Compound & Symmetry & Case & Theory & Remark & Volume [Å³ per atom] & experiment \\
\hline
Ba2Ni2ClF7 & P2_1/m, No. 11 & - & r2SCAN+U & - & 15.5 & volume = 15.37 Å³/atom (diffraction) \\
Hg2Cd2ZnSe5 & I-4m2 & - & HSEsol & - & 27.0 & - \\
InGeAsS & P6_3mc, No. 186 & - & r2SCAN+rVV10 & - & 25.1 & - \\
C10H8Br2Fe & P2_1, No. 4 & at p = 2 GPa & r2SCAN+D3(BJ) & - & 10.2 & C10H8Br2Fe (P21) at ambient pressure: volume = 11.53 Å³/atom (100 K, diffraction) \\
Ga2InN2Sb & Cm & - & r2SCAN & - & 17.2 & - \\
CSi3 & P-6m2, No. 187 & +2.25% (0001) biaxial strain & r2SCAN & - & 15.4 & - \\
Mo2IrRh & P4/mmm & +0.8% biaxial strain in the (001) plane & r2SCAN & - & 14.8 & - \\
ordered CsAl0.5Ga0.5C2O6 & P-1, No. 2 & -1% uniaxial strain parallel to [100] & PBEsol & - & 13.2 & - \\
CaEuCd2Pb2 & P3m1 & - & r2SCAN & - & 28.4 & - \\
ordered SiZr0.5Ti0.5O4 & Cmm2, No. 35 & - & HSE06 & - & 9.6 & - \\
Li2AgTcCl8 & C2/m, No. 12 & - & r2SCAN & - & 23.6 & - \\
BaZn2SnGe & I4mm, No. 107 & - & r2SCAN & - & 23.8 & - \\
SnSiTe3 & C2/m, No. 12 & - & LDA & - & 32.2 & - \\
NaLaNb2O6 & P4/mmm & - & PBEsol & - & 12.7 & - \\
Nb2PS & P-6m2 & - & r2SCAN & - & 15.8 & - \\
TaTiCo & Ima2, No. 46 & - & vdW-DF3-opt2 & - & 14.7 & - \\
La4AuSeS2 & P2/m, No. 10 & - & r2SCAN+rVV10 & - & 27.1 & - \\
CaNi2Si3 & C2/m & - & r2SCAN & - & 14.5 & - \\
ZrPdZn & P-62m & - & r2SCAN & - & 17.2 & - \\
Na2HfTeO6 & R-3, No. 148 & - & MACE-MPA-0 (machine-learned potential) & - & 12.3 & - \\
Fe4Pd3Ni & I4/mmm, No. 139 & -0.8% (001) biaxial strain & PBEsol & - & 12.5 & - \\
C13H13Cl3CuN4O2 & P-1, No. 2 & - & r2SCAN+rVV10 & - & 10.4 & - \\
SrMgMn2O3Te & I4mm, No. 107 & - & r2SCAN & - & 16.2 & - \\
FeCoPt2 & P4/mmm, No. 123 & - & r2SCAN & - & 13.6 & - \\
HgCdTeSe & R3m & - & HSE06+D3 & - & 30.7 & - \\
SnHgS2 & P3m1, No. 156 & +1.5% uniaxial strain parallel to [11-20] & PBEsol & doubtful: it relaxed to a cell whose proportions differ from the given one's by over 8% & 26.6 & - \\
LaTa2Fe3 & P4/mmm & - & r2SCAN & - & 16.6 & - \\
SrEuO2 & R-3m, No. 166 & - & r2SCAN & - & 16.7 & - \\
Hf2MoCr3 & R-3m, No. 166 & - & r2SCAN & - & 15.9 & - \\
C8H14 & P2_1/c, No. 14 & - & r2SCAN+rVV10 & - & 8.2 & volume = 8.99 Å³/atom (150 K, diffraction) \\
Zr2CSe MAX phase & - & - & r2SCAN & - & 16.5 & - \\
V3Ta2NbC6 & P4mm & - & r2SCAN+SOC & - & 10.2 & - \\